crystal & space group & theory & result & measured \\
\hline
Ca2RuAgN & P4/mmm & DFT (r2SCAN) & formation energy relative to the convex hull 65 meV atom⁻¹; atomisation energy per atom 4.13 eV atom⁻¹; DOS at E_F 0.39 per eV per atom; unenhanced Sommerfeld coefficient γ 4.55 mJ/(mol K²); volumetric mass density 5.25 g/cm^3 & - \\
Al2LaPd2 & I4/mmm & DFT (r2SCAN) & formation energy relative to the convex hull 58 meV atom⁻¹; atomisation energy per atom 4.69 eV atom⁻¹; DOS at E_F 0.69 per eV per atom; unenhanced Sommerfeld coefficient γ 8.10 mJ/(mol K²); volumetric mass density 6.73 g/cm^3 & - \\
AuBi3Ni & P2_1/m & r2SCAN+rVV10 & formation energy relative to the convex hull 14 meV atom⁻¹; atomisation energy per atom 3.26 eV atom⁻¹; DOS at E_F 0.42 per eV per atom; unenhanced Sommerfeld coefficient γ 5.00 mJ/(mol K²); volumetric mass density 12.01 g/cm^3; formation energy with SOC 0.063 eV atom⁻¹ & - \\
ZnAl4 & R-3m & DFT (r2SCAN) & formation energy relative to the convex hull 17 meV atom⁻¹; atomisation energy per atom 3.15 eV atom⁻¹; DOS at E_F 0.34 per eV per atom; unenhanced Sommerfeld coefficient γ 4.05 mJ/(mol K²); volumetric mass density 3.67 g/cm^3 & - \\
Rh2Sc5 & Ibam & DFT (r2SCAN) & formation energy relative to the convex hull 47 meV atom⁻¹; atomisation energy per atom 5.02 eV atom⁻¹; DOS at E_F 1.07 per eV per atom; unenhanced Sommerfeld coefficient γ 17.71 mJ/(mol K²); volumetric mass density 5.07 g/cm^3 & - \\
Ag2SrY2 & P4/mbm & DFT (r2SCAN) & formation energy relative to the convex hull 134 meV atom⁻¹; atomisation energy per atom 3.28 eV atom⁻¹; DOS at E_F 1.04 per eV per atom; unenhanced Sommerfeld coefficient γ 12.20 mJ/(mol K²); volumetric mass density 5.62 g/cm^3 & - \\
V4SnC2Se & P-6m2 & DFT (r2SCAN) & formation energy relative to the convex hull 133 meV atom⁻¹; atomisation energy per atom 5.48 eV atom⁻¹; DOS at E_F 0.52 per eV per atom; unenhanced Sommerfeld coefficient γ 9.84 mJ/(mol K²); volumetric mass density 6.85 g/cm^3; formation energy with SOC -0.520 eV atom⁻¹ & - \\
BIr3Mg3Ni2 & P-62m & DFT (r2SCAN) & formation energy relative to the convex hull 110 meV atom⁻¹; atomisation energy per atom 4.97 eV atom⁻¹; DOS at E_F 0.57 per eV per atom; unenhanced Sommerfeld coefficient γ 12.15 mJ/(mol K²); volumetric mass density 11.03 g/cm^3; formation energy with SOC -0.293 eV atom⁻¹ & - \\
LaCu3Au2 & P6/mmm & DFT (r2SCAN) & formation energy relative to the convex hull 84 meV atom⁻¹; atomisation energy per atom 4.10 eV atom⁻¹; DOS at E_F 0.50 per eV per atom; unenhanced Sommerfeld coefficient γ 7.08 mJ/(mol K²); volumetric mass density 11.19 g/cm^3; formation energy with SOC -0.375 eV atom⁻¹ & - \\
Ba6InSn2 & Immm & DFT (r2SCAN) & formation energy relative to the convex hull 94 meV atom⁻¹; atomisation energy per atom 2.91 eV atom⁻¹; DOS at E_F 0.56 per eV per atom; unenhanced Sommerfeld coefficient γ 11.88 mJ/(mol K²); volumetric mass density 4.64 g/cm^3; formation energy with SOC -0.568 eV atom⁻¹ & - \\
In3Mg4 & I4/mmm & DFT (r2SCAN) & formation energy relative to the convex hull 64 meV atom⁻¹; atomisation energy per atom 2.07 eV atom⁻¹; DOS at E_F 0.36 per eV per atom; unenhanced Sommerfeld coefficient γ 5.88 mJ/(mol K²); volumetric mass density 4.48 g/cm^3 & - \\
Sn & Fm-3m & DFT (r2SCAN) & formation energy relative to the convex hull 246 meV atom⁻¹; atomisation energy per atom 3.01 eV atom⁻¹; DOS at E_F 0.51 per eV per atom; unenhanced Sommerfeld coefficient γ 1.20 mJ/(mol K²); volumetric mass density 7.21 g/cm^3; formation energy with SOC 0.252 eV atom⁻¹ & Sn (I41/amd): cohesive energy 303 kJ/mol (atomisation enthalpy), Sommerfeld coefficient 1.77 mJ/(mol K²), density 7.2984 g/cm³ (293 K); Sn (gray, Fd-3m): formation enthalpy -0.5 kcal/mol (298 K) \\
Fe2Pt & I4_1/amd & DFT (r2SCAN) & formation energy relative to the convex hull 34 meV atom⁻¹; atomisation energy per atom 5.22 eV atom⁻¹; DOS at E_F 0.64 per eV per atom; unenhanced Sommerfeld coefficient γ 4.53 mJ/(mol K²); volumetric mass density 12.69 g/cm^3; formation energy with SOC -0.211 eV atom⁻¹ & - \\
InLa2Sb4 & P-4m2 & r2SCAN+rVV10 & formation energy relative to the convex hull 18 meV atom⁻¹; atomisation energy per atom 4.10 eV atom⁻¹; DOS at E_F 0.25 per eV per atom; unenhanced Sommerfeld coefficient γ 4.20 mJ/(mol K²); volumetric mass density 6.80 g/cm^3; formation energy with SOC -0.923 eV atom⁻¹ & - \\
AlPd3Y4 & Pmm2 & DFT (r2SCAN) & formation energy relative to the convex hull 25 meV atom⁻¹; atomisation energy per atom 4.84 eV atom⁻¹; DOS at E_F 0.64 per eV per atom; unenhanced Sommerfeld coefficient γ 12.16 mJ/(mol K²); volumetric mass density 6.33 g/cm^3 & - \\
Mg2Pt3Ti & P4/mmm & DFT (r2SCAN) & formation energy relative to the convex hull 9 meV atom⁻¹; atomisation energy per atom 5.13 eV atom⁻¹; DOS at E_F 0.38 per eV per atom; unenhanced Sommerfeld coefficient γ 5.34 mJ/(mol K²); volumetric mass density 12.19 g/cm^3; formation energy with SOC -0.915 eV atom⁻¹ & - \\
Mg2Pt & Pnma & DFT (r2SCAN) & formation energy relative to the convex hull 26 meV atom⁻¹; atomisation energy per atom 3.75 eV atom⁻¹; DOS at E_F 0.30 per eV per atom; unenhanced Sommerfeld coefficient γ 2.10 mJ/(mol K²); volumetric mass density 7.47 g/cm^3; formation energy with SOC -0.680 eV atom⁻¹ & Mg2Pt (I4/mcm): formation enthalpy -196 kJ/mol (at 298 K, by solution calorimetry) \\
FeY3 & Pnma & DFT (r2SCAN) & formation energy relative to the convex hull 132 meV atom⁻¹; atomisation energy per atom 4.13 eV atom⁻¹; DOS at E_F 0.97 per eV per atom; unenhanced Sommerfeld coefficient γ 9.20 mJ/(mol K²); volumetric mass density 4.90 g/cm^3 & - \\
Pt2Sr5 & C2/c & DFT (r2SCAN) & formation energy relative to the convex hull 7 meV atom⁻¹; atomisation energy per atom 3.54 eV atom⁻¹; DOS at E_F 0.55 per eV per atom; unenhanced Sommerfeld coefficient γ 9.03 mJ/(mol K²); volumetric mass density 5.53 g/cm^3; formation energy with SOC -0.595 eV atom⁻¹ & - \\
GeInN2V4 & P-6m2 & DFT (r2SCAN) & formation energy relative to the convex hull 82 meV atom⁻¹; atomisation energy per atom 5.08 eV atom⁻¹; DOS at E_F 0.47 per eV per atom; unenhanced Sommerfeld coefficient γ 8.88 mJ/(mol K²); volumetric mass density 6.84 g/cm^3 & - \\
Ge7Rh12Sr2 & P-6 & DFT (r2SCAN) & formation energy relative to the convex hull 0.0 meV atom⁻¹; atomisation energy per atom 5.22 eV atom⁻¹; DOS at E_F 0.49 per eV per atom; unenhanced Sommerfeld coefficient γ 24.4 mJ/(mol K²); volumetric mass density 9.50 g/cm^3 & - \\
CoMo2Ti3 & P4/mmm & DFT (r2SCAN) & formation energy relative to the convex hull 72 meV atom⁻¹; atomisation energy per atom 5.15 eV atom⁻¹; DOS at E_F 1.00 per eV per atom; unenhanced Sommerfeld coefficient γ 14.10 mJ/(mol K²); volumetric mass density 7.31 g/cm^3 & - \\
CaPd2Zn9 & P6/mmm & DFT (r2SCAN) & formation energy relative to the convex hull 122 meV atom⁻¹; atomisation energy per atom 2.21 eV atom⁻¹; DOS at E_F 0.33 per eV per atom; unenhanced Sommerfeld coefficient γ 9.2 mJ/(mol K²); volumetric mass density 7.32 g/cm^3 & - \\
Cu2IrO5 & C2/c & DFT (r2SCAN) & formation energy relative to the convex hull 70 meV atom⁻¹; atomisation energy per atom 4.33 eV atom⁻¹; DOS at E_F 0.41 per eV per atom; unenhanced Sommerfeld coefficient γ 7.84 mJ/(mol K²); volumetric mass density 8.02 g/cm^3; formation energy with SOC -0.708 eV atom⁻¹ & - \\
Y4Ga3Sn & Imm2 & DFT (r2SCAN) & formation energy relative to the convex hull 21 meV atom⁻¹; atomisation energy per atom 4.31 eV atom⁻¹; DOS at E_F 0.59 per eV per atom; unenhanced Sommerfeld coefficient γ 11.12 mJ/(mol K²); volumetric mass density 5.73 g/cm^3; formation energy with SOC -0.781 eV atom⁻¹ & - \\
Al2OSi & I-42d & DFT (r2SCAN) & formation energy relative to the convex hull 430 meV atom⁻¹; atomisation energy per atom 4.62 eV atom⁻¹; DOS at E_F 0.05 per eV per atom; unenhanced Sommerfeld coefficient γ 0.48 mJ/(mol K²); volumetric mass density 2.63 g/cm^3 & - \\
Au6InMg3 & P2_1/m & DFT (r2SCAN) & formation energy relative to the convex hull 25 meV atom⁻¹; atomisation energy per atom 3.25 eV atom⁻¹; DOS at E_F 0.25 per eV per atom; unenhanced Sommerfeld coefficient γ 6.0 mJ/(mol K²); volumetric mass density 12.67 g/cm^3; formation energy with SOC -0.445 eV atom⁻¹ & - \\
AcN4Pu2 & Fd-3m & DFT (r2SCAN) & formation energy relative to the convex hull 1 meV atom⁻¹; atomisation energy per atom 5.55 eV atom⁻¹; DOS at E_F 0.23 per eV per atom; unenhanced Sommerfeld coefficient γ 3.78 mJ/(mol K²); volumetric mass density 10.34 g/cm^3; formation energy with SOC -1.443 eV atom⁻¹ & - \\
C4NiS8Ta8 & R-3m & DFT (r2SCAN) & formation energy relative to the convex hull 18 meV atom⁻¹; atomisation energy per atom 6.84 eV atom⁻¹; DOS at E_F 0.21 per eV per atom; unenhanced Sommerfeld coefficient γ 10.5 mJ/(mol K²); volumetric mass density 9.35 g/cm^3; formation energy with SOC -1.001 eV atom⁻¹ & - \\
B4NbU & P6/mmm & DFT (r2SCAN) & formation energy relative to the convex hull 0.0 meV atom⁻¹; atomisation energy per atom 6.89 eV atom⁻¹; DOS at E_F 0.37 per eV per atom; unenhanced Sommerfeld coefficient γ 5.28 mJ/(mol K²); volumetric mass density 10.18 g/cm^3; formation energy with SOC -0.796 eV atom⁻¹ & - \\
Hg3CdH4 & Immm & r2SCAN+rVV10 & formation energy relative to the convex hull 145 meV atom⁻¹; atomisation energy per atom 1.47 eV atom⁻¹; DOS at E_F 0.17 per eV per atom; unenhanced Sommerfeld coefficient γ 3.28 mJ/(mol K²); volumetric mass density 6.89 g/cm^3; formation energy with SOC 0.153 eV atom⁻¹ & - \\
Ir9NiRh2 & P4/mmm & DFT (r2SCAN) & formation energy relative to the convex hull 40 meV atom⁻¹; atomisation energy per atom 6.62 eV atom⁻¹; DOS at E_F 1.00 per eV per atom; unenhanced Sommerfeld coefficient γ 28.2 mJ/(mol K²); volumetric mass density 19.87 g/cm^3; formation energy with SOC 0.007 eV atom⁻¹ & - \\